First-principles data

Q: What does PBEsol give for Tl2SiSe3 (P-1) (-1.6% biaxial strain in the (001) plane) (remark: without LO-TO splitting)?
A: The highest Γ-point phonon frequency is 446 cm⁻¹.

Q: What does r2SCAN+rVV10 give for Zn2SiO4 (11-20) (R-3) with an YSe (100) (Fm-3m) overlayer?
A: The shortest distance across the interface is 2.01 angstrom and the interface dipole barrier is -2.31 eV.

Q: What does r2SCAN+rVV10 give for BaHCl (P4/nmm)?
A: The net spin moment is 0.00 μB per atom.

Q: What does vdW-DF2 give for Hf2SnSSe5 (Cm) (+1% uniaxial strain along [010])?
A: The cell volume per atom is 28.5 Å^3/atom.

Q: What does r2SCAN give for La2PdGa2 (C2/m)?
A: The B0 is 69 GPa.

Q: What does PET-OMAD-S (machine-learned potential) give for Ag6ZnGa (P-6m2)?
A: The lowest zone-center optical phonon frequency (negative if imaginary) is 45.71 cm⁻¹.

Task: estimate the r2SCAN+U result for Eu2Cl5 (C2/c).
Answer: Curie point temperature 7.2 K, magnetic ordering temperature in the mean-field approximation 10 K, asymptotic Curie temperature 10 K and bandwidth of spin-wave excitations 1.3 meV

Q: What does r2SCAN+rVV10 give for C5H11F4N2P (P-1)?
A: The me* at 11° from [11−1] is 1.5 m₀, the me* at 8° from [1−10] is 2.1 m₀ and the me* (16° from [001]) is 3.0 m₀.

Q: What does HSE06 give for Zn in place of Ga at the interface of Pd(001) on GaAs(001) (1.56×10¹⁴ per cm²) (remark: the reference site may not be converged; an idealized interface; the same calculation in r2SCAN failed its lab check on Si and Ge)?
A: The energy of segregation to the interface from within GaAs is -0.55 eV.

Q: What does r2SCAN give for NaBiWO4(SeO4) (I-4)?
A: The E_above_hull is 0.0 meV per atom, the atomization energy per atom is 4.68 eV atom⁻¹, the crystallographic density Dx is 6.61 g cm⁻³ and the formation energy per atom including spin-orbit coupling is -1.583 eV atom⁻¹.

Task: estimate the r2SCAN shifted to the HSE06 gap result for Hf2N2Te (Immm).
Answer: calculated excess of the optical onset over the energy gap 0.85 eV, direct absorption onset at α = 10 μm⁻¹ 3.25 eV, coefficient of direct absorption for 589 nm light 0.72 per μm and theoretical maximum power conversion efficiency of a 0.5 μm thick solar cell from direct absorption 14.9 %

Task: estimate the r2SCAN with HSE06 band edges result for the Sb_Ge defect in Cu2HgGeSeS3 (Cm).
Answer: (1+/0) CTL above the VBM 0.84 eV and (1+/0) CTL below the CBM 0.10 eV

Task: estimate the r2SCAN+rVV10 result for a-Hf0.62La0.38O1.81 (remark: a learned potential made the glass; this method failed its lab check; its conductivities tend to be low).
Answer: Allen–Feldman thermal conductivity κAF at T = 100 K 0.418 W/m·K, Allen–Feldman thermal conductivity κAF at T = 150 K 0.559 W/m·K, Allen–Feldman thermal conductivity κAF at T = 200 K 0.661 W/m·K, Allen–Feldman thermal conductivity κAF at T = 250 K 0.732 W/m·K, Allen–Feldman thermal conductivity κAF at T = 400 K 0.841 W/m·K and Allen–Feldman thermal conductivity κAF at T = 500 K 0.874 W/m·K

Q: What does HSE06 give for AgNiPtO4 (Imma)?
A: The maximum absolute local magnetic moment on Ni (atomic-sphere integration) is 1.27 μ_B and the maximum absolute local magnetic moment on O (atomic-sphere integration) is 0.13 μ_B.

Q: What does r2SCAN give for Ba3Mg2In4 (C2/m)?
A: The imaginary part of the interband dielectric function at 0.5 eV is 37, the imaginary part of the interband dielectric function at 0.75 eV is 33, the imaginary part of the interband dielectric function at 1 eV is 23, the imaginary part of the interband dielectric function at 1.25 eV is 21, the imaginary part of the interband dielectric function at 1.5 eV is 19 and the imaginary part of the interband dielectric function at 2 eV is 14.

Task: estimate the r2SCAN result for In2HfF6 (P-3m1).
Answer: bulk/shear modulus ratio 1.36, longitudinal wave velocity 2.28 km s⁻¹, shear sound velocity 1.39 km s⁻¹, Debye velocity 1.54 km s⁻¹, Debye temperature TD 166 K and κ_min 0.37 W/m·K

Task: estimate the HSE06 result for HfPtSn (F-43m).
Answer: a-axis lattice constant 6.338 angstrom
Experimentally, it has a = 6.31 Å (diffraction).

Task: estimate the r2SCAN result for CrMnCoGe (F-43m).
Answer: color coordinate L* 80, CIELAB a* -5, CIELAB yellow-blue coordinate b* 6 and chroma (C*ab) 7

Task: estimate the r2SCAN result for Ti2VZn2 (C2/m).
Answer: net spin moment 0.00 μB per atom

Task: estimate the r2SCAN+U result for InMo4O6 (P4/mbm).
Answer: calculated electronic band gap 0.00 eV

Q: What does HSE06+SOC give for positive charge carriers (holes) in beta-MgSO4?
A: The thermopower at 900 K for a doping level of 1e+18 cm⁻³ is 802 μV/K, the thermopower at 900 K for a doping level of 1e+19 cm⁻³ is 604 μV/K, the thermopower at 900 K for a doping level of 1e+20 cm⁻³ is 406 μV/K and the thermopower at 900 K for a doping level of 1e+21 cm⁻³ is 209 μV/K.

Q: What does r2SCAN give for Ag3RuF8 (C222)?
A: The percent a-axis strain at 1% volumetric strain is 0.85, the percentage b-axis strain at 1% volumetric strain is 0.15 and the percent change in lattice parameter c per 1% change in volume is 0.00.

Q: What does r2SCAN give for a neutral S vacancy in CuHg2InS4 (Pmn21) (site 2a at 0 0.16 0.65, S-rich)?
A: The ΔEf is 1.64 eV.

Task: estimate the r2SCAN+rVV10 result for a (001)-oriented surface of BaMn2Bi2 (I4/mmm) (top layer half a plane of Ba, then Bi).
Answer: surface energy σ 0.60 J/m2

Q: What does r2SCAN give for Hf3CoCu2Al3 (P-62m)?
A: The cell volume per atom is 15.8 Å^3/atom.

Task: estimate the r2SCAN result for La2RuZn2 (C2/m).
Answer: imaginary part of the interband dielectric function at 3 eV 13 and imaginary part of the interband dielectric function at 5 eV 5.3

Task: estimate the HSE06+SOC result for electrons as charge carriers in Ca3As2P (P-62m).
Answer: thermopower at 300 K for a doping level of 1e+18 cm⁻³ -444 μV/K, thermopower at 300 K for a doping level of 1e+19 cm⁻³ -253 μV/K, thermopower at 300 K for a doping level of 1e+20 cm⁻³ -106 μV/K and thermopower at 300 K for a doping level of 1e+21 cm⁻³ -26 μV/K

Q: What does HSE06+SOC give for the junction between Al0.625Ga0.375As0.75Sb0.25 and In0.1875Al0.0625Ga0.75As on GaAs(001)?
A: The conduction band offset (In0.1875Al0.0625Ga0.75As relative to Al0.625Ga0.375As0.75Sb0.25) is -0.373 eV, the valence band offset (Al0.625Ga0.375As0.75Sb0.25 relative to In0.1875Al0.0625Ga0.75As) is 0.075 eV, the calculated band gap Eg of Al0.625Ga0.375As0.75Sb0.25 is 1.420 eV and the calculated band gap Eg of In0.1875Al0.0625Ga0.75As is 1.122 eV.

Q: What does PBEsol give for Ti3Rh3Ni2B (P-62m)?
A: The elastic Debye temperature θD is 513.1 K.

Q: What does r2SCAN+rVV10 give for La6GeAs5 (C2/m)?
A: The color coordinate L* is 62, the CIELAB a* is 2, the CIELAB yellow-blue coordinate b* is 1 and the chroma (C*ab) is 2.

Task: estimate the LDA result for GeF4 (C2/c).
Answer: calculated Eg (direct) 4.816 eV

Task: estimate the PBEsol result for YSbO4 (P2_1/c).
Answer: vt (polycrystal) 3.611 km s⁻¹ and elastic Debye temperature θD 510.1 K